Calculated properties

PBE+D4 run on rhombohedral InGaSe3 [R3m, no. 160] finished: reciprocal of the direction-averaged inverse hole effective mass = 0.688 m0, Hill shear modulus = 18.01 GPa, Young's modulus E in the Hill approximation = 46.63 GPa, elastic stiffness constant C11 = 88.78 GPa, elastic stiffness constant C12 = 31.78 GPa
PBEsol run on Al2PSb [P-4m2], at 1 GPa finished: reciprocal of the direction-averaged inverse hole effective mass = 0.239 m0
PBE run on parascandolaite (potassium magnesium fluoride), at a pressure of 9 GPa (remark: doubtful) finished: reciprocal of the direction-averaged inverse hole effective mass = 2.414 m0
PBE run on Sn2GeSiO8 [P2/m] finished: reciprocal of the direction-averaged inverse hole effective mass = 1.430 m0
PBEsol run on tetragonal calcium carbide [I4/mmm, no. 139], at a pressure of 15 GPa (remark: doubtful: the gap is so narrow that the bands may be inverted) finished: reciprocal of the direction-averaged inverse hole effective mass = 2.037 m0
WC run on MgHgSeTe [P3m1] finished: reciprocal of the direction-averaged inverse hole effective mass = 0.116 m0
WC run on tetragonal Cd2SSe [P-4m2, no. 115], +2% [001] uniaxial strain finished: reciprocal of the direction-averaged inverse hole effective mass = 0.184 m0
LDA run on trigonal CaMg2Bi2 [P-3m1, no. 164], at a pressure of 1 GPa finished: reciprocal of the direction-averaged inverse hole effective mass = 0.124 m0 [lab value: CaMg2Bi2 (P-3m1) at ambient pressure: hole mass = 0.46 m_e (single crystal, density-of-states mass from room-temperature Seebeck and Hall data)]
WC run on monoclinic Sc2InAlN4 [P2/m, no. 10], -3% (010) biaxial strain (remark: doubtful) finished: reciprocal of the direction-averaged inverse hole effective mass = 0.664 m0
WC run on tetragonal Li2CP2 [I4/mmm, no. 139] (remark: doubtful) finished: reciprocal of the direction-averaged inverse hole effective mass = 0.269 m0
PBEsol run on rhombohedral Mg2PI [R3m, no. 160] (remark: doubtful) finished: reciprocal of the direction-averaged inverse hole effective mass = 0.423 m0
r2SCAN run on rhombohedral CsLuS2 [R-3m, no. 166] finished: reciprocal of the direction-averaged inverse hole effective mass = 0.543 m0
LDA run on aluminum nitride finished: reciprocal of the direction-averaged inverse hole effective mass = 0.682 m0, Hill shear modulus = 123.8 GPa, Young's modulus E in the Hill approximation = 310.7 GPa, elastic stiffness constant C11 = 396.2 GPa, elastic stiffness constant C12 = 144.5 GPa, elastic stiffness constant C13 = 112.8 GPa [lab value: shear modulus = 126 GPa (ceramic, hot-pressed), Young's modulus = 350 GPa (hexagonal, ceramic), C11 = 410 GPa (wurtzite, 300 K), C12 = 148.5 GPa (single crystal, ultrasonic pulse-echo), C13 = 98.9 GPa (single crystal, 300 K)]
LAK run on monoclinic HfGeSi2O8 [P2, no. 3], using the HfSnSi2O8 cell parameters finished: reciprocal of the direction-averaged inverse hole effective mass = 2.559 m0
PBE run on gallium arsenide, [110], [001] shear strain component = +2.25% (remark: doubtful: the gap is so narrow that the bands may be inverted) finished: reciprocal of the direction-averaged inverse hole effective mass = 0.059 m0 [lab value: unstrained GaAs (F-43m): hole mass = 0.47 m_e (averaged mass)]
r2SCAN run on rock-salt NaBr [Fm-3m], at 2 GPa finished: reciprocal of the direction-averaged inverse hole effective mass = 0.934 m0
PBE run on trigonal MgZnSe2 [P3m1, no. 156] finished: reciprocal of the direction-averaged inverse hole effective mass = 0.353 m0
PBEsol+D3 run on cristobalite-type BPO4 [I-4] (remark: doubtful) finished: reciprocal of the direction-averaged inverse hole effective mass = 2.190 m0
r2SCAN run on monoclinic Y3Ga4N7 [C2/m, no. 12] finished: reciprocal of the direction-averaged inverse hole effective mass = 0.582 m0
mBJ run on zinc-blende InP [F-43m], +2.4% uniaxial strain along [111], other dimensions held finished: reciprocal of the direction-averaged inverse hole effective mass = 0.241 m0 [lab value: unstrained InP (F-43m): hole mass = 0.4 m_e (298 K)]
vdW-DF-cx run on cubic Li4HI3 [Pm-3m, no. 221] finished: reciprocal of the direction-averaged inverse hole effective mass = 1.323 m0, Hill shear modulus = 16.37 GPa, Young's modulus E in the Hill approximation = 39.50 GPa, highest phonon frequency at q = 0 for the cell used in the calculation = 354.1 cm⁻¹, ν (Hill average) = 0.207, polycrystalline longitudinal sound velocity = 3.574 km/s
SCAN run on hexagonal sodium indate [P6_3/mmc, no. 194], using the CuInO2 cell parameters (remark: doubtful) finished: reciprocal of the direction-averaged inverse hole effective mass = 2.046 m0
PBE+D3 run on 3R-silver indium oxide (remark: doubtful) finished: reciprocal of the direction-averaged inverse hole effective mass = 0.984 m0
LDA run on marcasite iron disulfide, at a pressure of 10 GPa finished: reciprocal of the direction-averaged inverse hole effective mass = 0.634 m0